Q: What does diffusion Monte Carlo on cohesion (with LDA's fixed nodes, against r²SCAN+rVV10) give for rhombohedral Te<sub>4</sub>O<sub>9</sub> in R-3?
A: The DMC correction to the cohesive energy is -0.37 eV atom⁻¹.

Task: estimate the r2SCAN result for monoclinic Mg<sub>4</sub>Pd<sub>2</sub>Sn<sub>5</sub> in P2/m.
Answer: EFG V<sub>zz</sub> (Pd) 3.17 ×10²¹ V/m², η of the EFG at Pd 0.80, modulus of the palladium nuclear quadrupole coupling e²Qq/h 50.5 MHz and highest nuclear quadrupole resonance frequency of palladium 13.8 MHz

Q: What does PBEsol give for orthorhombic Li<sub>2</sub>CdCl<sub>2</sub>Br<sub>2</sub> in Cmmm?
A: The conduction-band effective mass is 0.31 m_0.

Task: estimate the r2SCAN result for the (10-1) surface of LiNb3O8 in P21/c.
Answer: surface energy per unit area 1.0 J/m^2

Task: estimate the r²SCAN50 result for trigonal AlSiCN in P3m1 ((0001) biaxial strain, ε<sub>∥</sub> = +2.4%, ε<sub>⊥</sub> = 0).
Answer: theoretical band gap 7.2 eV

Task: estimate the r2SCAN result for pseudobrookite Sc<sub>2</sub>TiO<sub>5</sub>.
Answer: energy separation between the two highest valence bands 0.30 eV

Task: estimate the optB86b-vdW result for cubic Fe<sub>2</sub>MnSi in Fm-3m.
Answer: site-resolved spin magnetic moment of Fe 0.53 μ_B and site-resolved spin magnetic moment of Mn 2.46 μ_B
Experiment gives it an ordered moment of 2.3 μB (L2_1 full Heusler, for Mn, neutron diffraction).

Task: estimate the r2SCAN result for NiGa on an InAs(001) substrate.
Answer: specific interface energy γ<sub>i</sub> 0.895 J/m^2

Task: estimate the r2SCAN result for hexagonal BaMn<sub>3</sub>Ge<sub>2</sub> in P6<sub>3</sub>/mmc.
Answer: optical absorption per unit volume of a small spherical particle in water between 400 and 700 nm 16 μm²/μm³ and optical absorption per unit volume of a small spherical particle in water between 700 and 1350 nm 7.1 μm²/μm³

Task: estimate the HSE06+SOC result for holes in monoclinic Sr<sub>2</sub>P<sub>2</sub>S<sub>6</sub> in P2<sub>1</sub>/c.
Answer: S (600 K, doping 1e+18 cm⁻³) 735 μV K⁻¹, S (600 K, doping 1e+19 cm⁻³) 536 μV K⁻¹, S (600 K, doping 1e+20 cm⁻³) 339 μV K⁻¹ and S (600 K, doping 1e+21 cm⁻³) 145 μV K⁻¹

Q: What does r2SCAN give for tetragonal TiRh<sub>4</sub>Zn<sub>2</sub>Al (101) in P4/mmm (outermost layer a half-occupied layer of Zn, subsurface 2 Rh)?
A: The mean specific surface energy is 2.52 J/m^2 and the mean tensile surface stress averaged over in-plane directions is 2.2 N/m.

Q: What does r²SCAN+rVV10 give for (H3O)(HF)F in P21/c?
A: The EFG V<sub>zz</sub> (O) is -13.1 ×10²¹ V/m², the η of the EFG at O is 0.13, the modulus of the oxygen nuclear quadrupole coupling e²Qq/h is 8.10 MHz and the highest nuclear quadrupole resonance frequency of oxygen is 2.42 MHz.

Q: What does LDA+U give for an ultrathin sheet of trigonal CoS<sub>2</sub>O<sub>6</sub>F<sub>2</sub> in P-3 (2L)?
A: The magnetic moment is 0.3 μB/atom.

Q: What does r2SCAN give for tetragonal Sc<sub>5</sub>TiAl<sub>4</sub> in P4/mmm?
A: The free-carrier plasma frequency is 2.61 eV, the v<sub>F</sub>,rms is 3.25 ×10⁵ m/s, the resistivity–mean free path product (ρλ) is 26.1 ×10⁻¹⁶ Ω m², the minimum plasma energy ħω_p is 1.28 eV, the maximum plasma energy ħω_p is 3.06 eV and the best-axis ρλ is 19.3 ×10⁻¹⁶ Ω m².

Q: What does r2SCAN give for rhombohedral La<sub>3</sub>PdO<sub>6</sub> in R-3 (calculated at 600 K)?
A: The lattice thermal conductivity is 2.7 W/(m K), the isotopically pure lattice thermal conductivity is 2.7 W/(m K), the lattice thermal conductivity at a grain size of 100 nm is 2.0 W/(m K), the lattice thermal diffusivity is 1.0 mm²/s, the C<sub>V</sub>/V is 2.56 MJ/(m³ K) and the heat-capacity-weighted relative anharmonic linewidth (% of phonon frequency) is 4.9.

Task: estimate the r²SCAN+rVV10 result for rhombohedral Bi<sub>4</sub>Po<sub>3</sub>S<sub>3</sub> in R3m.
Answer: average QTAIM charge of Bi 0.94 e, average QTAIM charge of Po -0.29 e and average QTAIM charge of S -0.96 e